D019 AlTi3 by PET-OMAD-S (machine-learned potential) => ΔE_f -0.28 eV atom⁻¹ [measured: formation enthalpy -100 kJ/mol]
B2 AlIr, +2.25% biaxial strain in the (110) plane, other dimensions held by PBEsol (remark: without LO-TO splitting) => maximum zone-center phonon frequency (no LO-TO splitting) 278 cm⁻¹
PtSc2Sn2 in No. 12 by r2SCAN => scandium 3d occupation number per atom 1.8, mean energy of the filled scandium 3d states measured from the Fermi level -1.98 eV, platinum 5d occupation number per atom 9.0, mean energy of the filled platinum 5d states measured from the Fermi level -4.02 eV, tin 5s occupation number per atom 1.4, mean energy of the filled tin 5s states measured from the Fermi level -8.04 eV
AlBiS2 (20-1) surface in No. 15, outermost layer a half layer of Bi, subsurface S by r2SCAN => work function φ 4.59 eV
Au4Pd3Ti2 in No. 12 by r2SCAN => Ti 3d partial density of states at the Fermi level per eV per Ti atom 0.89, Pd 4d partial density of states at the Fermi level per eV per Pd atom 0.20, Au 5d partial density of states at the Fermi level per eV per Au atom 0.072
TaN (10-11) (P-6m2) covered by LaCu2 (10-11) (P6/mmm) by r2SCAN+rVV10 => work per unit area to separate the interface into two free surfaces 3.31 J m-2, minimum distance across the interface d_min 2.43 Å, contact potential difference -1.00 eV
Re3B in Cmcm by r2SCAN => electric field gradient V_zz at B -0.45 ×10²¹ V/m², asymmetry parameter of the electric field gradient at B 0.64, absolute value of eQV_zz/h at the boron nucleus 0.442 MHz, maximum boron nuclear quadrupole resonance (NQR) frequency 0.236 MHz
FeSe2 (010) (Pnnm) covered by W2C (010) (Pbcn) by r2SCAN+rVV10 (remark: this method failed a lab check: work of separation) => work per unit area to separate the interface into two free surfaces 2.75 J m-2
Ca2MnO6Sb in No. 2 by r2SCAN+U => vibrational contribution to the free energy at 50 K 65 meV atom⁻¹, vibrational contribution to the free energy at 100 K 63 meV atom⁻¹, vibrational contribution to the free energy at 200 K 55 meV atom⁻¹, vibrational contribution to the free energy at 298 K 40 meV atom⁻¹, vibrational contribution to the free energy at 600 K -45 meV atom⁻¹, vibrational contribution to the free energy at 1000 K -213 meV atom⁻¹
AuCu2Pt5 in No. 55 by r2SCAN => Pt 5d partial density of states at the Fermi level per eV per Pt atom 1.05, Cu 3d partial density of states at the Fermi level per eV per Cu atom 0.28, Au 5d partial density of states at the Fermi level per eV per Au atom 0.42
B3TiV in No. 63 by r2SCAN => titanium 3d occupation number per atom 2.9, mean energy of the filled titanium 3d states measured from the Fermi level -3.29 eV, vanadium 3d occupation number per atom 3.9, mean energy of the filled vanadium 3d states measured from the Fermi level -2.49 eV, boron 2p occupation number per atom 2.6, mean energy of the filled boron 2p states measured from the Fermi level -4.98 eV
P4/nmm NdOCl(001) on P42/mnm MgTa2O6(100) by r2SCAN+rVV10 with HSE06 band edges (remark: 4f levels left out) => barrier height for holes going from NdOCl to MgTa2O6 0.497 eV, barrier height for electrons going from MgTa2O6 to NdOCl 1.99 eV